Calculated properties

- ordered AlSe$_{0.5}$S$_{0.5}$ [P3m1], 2D form, 1 monolayer: PBE+D3(BJ) cleavage energy 0.28 J/m2
- intermetallic Nb$_3$Au$_5$ [Im-3m]: PBEsol (remark: doubtful: the cell and its end members may not have kept one structure) energy of mixing from Nb and Au in the Im-3m structure 136.8 meV/atom
- fluorite-type ScH2 [Fm-3m]: r²SCAN volume 9.0 Å³/atom; vs measured: volume 9.12 Å³/atom (diffraction)
- NaAg$_3$Bi$_2$O$_6$ (sodium silver bismuth oxide) [P-6c2]: r²SCAN electronic permittivity by r2SCAN 6.00
- rock-salt MgSe [Fm-3m]: PBEsol net moment 0.00 μB/atom
- CaTaN$_2$ (calcium tantalum nitride) [R-3m]: r²SCAN least plasma energy over polarisations 3.94 eV, share of sunlight that a flat surface absorbs 50 %, plasmonic quality −ε1/ε2 at 633 nm 0.00, reflectance at 633 nm 24 %, transmittance of daylight through a film 10 nm thick 57 %, contrast of the reflectance between polarisations at 633 nm 14 points
- Cs$_2$HF [P4/mmm]: r2SCAN+rVV10 energy of formation -1.58 eV/atom
- Ni4TiGeO8 [F-43m]: r2SCAN+U volume 10.2 Å³/atom
- face-centered cubic Au, at 3 GPa: PBEsol volume 16.7 Å³/atom; vs measured: Au (Fm-3m) at ambient pressure: volume 16.88 Å³/atom (293 K, diffraction)
- ordered Ge$_{0.25}$Si$_{0.75}$ [P3m1], neutral Ge self-interstitial, supercell of 36 atoms, under germanium-rich conditions: MACE-MPA-0 (machine-learned potential) defect formation energy 3.24 eV
- a-type CuKF$_3$: PBE largest atomic moment 0.60 μB, magnetisation 0.00 T, lead of parallel spins over the best other order -70 meV per magnetic atom; vs measured: ordered moment 0.49 μB (for Cu)
- K$_2$CrTe$_2$ (potassium chromium telluride) [C2/m]: r2SCAN+rVV10 density 3.61 g/cm³, energy above competing phases 47 meV/atom, cohesive energy 2.99 eV/atom
- HfZrNb$_2$N$_4$ (hafnium zirconium niobium nitride) [P-6m2]: r²SCAN lowest optical phonon at the zone centre (negative if imaginary) 85.11 cm⁻¹
- Ca$_2$YMg$_4$Ge$_4$ (calcium yttrium magnesium germanide) [Immm]: r²SCAN density 3.81 g/cm³, cohesive energy 3.38 eV/atom, states at Fermi level 0.124 per eV per atom
- intermetallic MgAg$_4$Ga$_4$ [R3c]: PBE computed band gap 0.00 eV
- intermetallic ScPtCd [I4mm]: r²SCAN energy of formation -0.85 eV/atom
- aluminum chloride [C2/m], atomically thin sheet, layer count 1: PBE+D3(BJ) cleavage energy 0.18 J/m2
- Ca3BiCl3 [Pm-3m]: r2SCAN+rVV10 density 3.41 g/cm³, cohesive energy 3.98 eV/atom
- Ac$_3$Cu$_3$Sb$_4$ (actinium copper antimonide) [I-43d]: HSE06 computed least direct gap 0.67 eV, computed band gap with spin-orbit coupling 0.53 eV
- AgI (silver iodide) [P3m1]: HSE06 computed least direct gap 2.60 eV; vs measured: AgI (wurtzite, P63mc): band gap 2.8 eV (300 K)
- YScMg2 [Fm-3m]: linear response in PBEsol electron-phonon coupling λ 0.34
- TaNbMoP$_3$ (tantalum niobium molybdenum phosphide) [P-6]: PBE volume 15.5 Å³/atom
- rock-salt TaC [Fm-3m]: PBE volume 11.1 Å³/atom; vs measured: volume 11.04 Å³/atom (diffraction)
- intermetallic LaPb$_3$ [Pm-3m]: r²SCAN volume 30.2 Å³/atom; vs measured: volume 29.52 Å³/atom (diffraction)
- Rb$_2$LiCoF$_6$ (rubidium lithium cobalt fluoride) [Fm-3m]: r2SCAN+U net moment 0.00 μB/atom
- ordered Zr$_{0.25}$Ti$_{0.75}$S$_2$ [Cmmm]: GFN1-xTB (tight binding) (remark: doubtful: it relaxed to a cell whose proportions differ from the given one's by over 8%) volume 19.2 Å³/atom
- In$_3$TaF$_6$ (indium tantalum fluoride) [P-1], wavelength: 633, thickness: 10: r2SCAN, for the best-conducting or the mean polarisation energy of the lowest plasmon for the best-conducting or the mean polarisation 4.19 eV
- KLiBe$_2$F$_6$ (potassium lithium beryllium fluoride) [I4$_1$/a]: r2SCAN+rVV10 net moment 0.00 μB/atom
- intermetallic RhPtGa$_2$ [P2$_1$]: r²SCAN density 12.55 g/cm³, energy above competing phases 46 meV/atom, cohesive energy 4.87 eV/atom, states at Fermi level 0.46 per eV per atom
- RhZrNb2S6 [P6322]: r²SCAN energy of formation -1.28 eV/atom
- AgBiS$_2$ (silver bismuth sulfide) [Fd-3m]: HSE06 computed least direct gap 2.30 eV
- Mg$_5$V$_3$O$_8$ (magnesium vanadium oxide) [P2]: r2SCAN+U density 4.36 g/cm³, energy above competing phases 2 meV/atom